| Compound | Space group | System | Method | Remark | Result | lab value |
|---|---|---|---|---|---|---|
| MoCo2Zn2 | Cmmm | - | DFT (r2SCAN) | elastically unstable | density 8.57 g/cm³ | - |
| BaAg5In | I-4m2 | - | DFT (r2SCAN) | - | states at the Fermi level 0.31 per eV per atom | - |
| FeMoTa₆ | I4/mmm | gap: HSE06 | Meep, on r2SCAN | - | mask's difference in best focus between two pitches 9.5 nm; contrast of the mask's dense lines 91.4 % | - |
| carlfriesite (CaTe₃O₈) | - | - | r2SCAN+rVV10 | - | volume 13.2 Å³ per atom | volume = 13.37 Å³/atom (diffraction) |
| Ni3Au3Pd2 | C222 | - | r2SCAN+rVV10 | - | volume 14.3 Å³ per atom | - |
| zinc-blende GeSi | - | Ta at an interstitial site | r2SCAN with HSE06 band edges | - | zero phonon line (hole capture at charge 0) 0.58 eV; relaxation energy (hole capture at charge 0) 0.13 eV; mean phonon energy (hole capture at charge 0) 25 meV; lower bound on the Huang Rhys factor (hole capture at charge 0) 5.2; classical barrier to nonradiative capture (hole capture at charge 0) 0.37 eV; emission peak if radiative (hole capture at charge 0) 0.45 eV | - |
| SnMgNd | I4/mmm | - | DFT (r2SCAN) | - | states at the Fermi level 0.39 per eV per atom | - |
| Heusler Co2MnSb | Fm-3m | - | DFT (r2SCAN) | - | mean Bader basin volume (Co) 12.3 Å³; mean Bader basin volume (Mn) 10.8 Å³; mean Bader basin volume (Sb) 17.8 Å³ | - |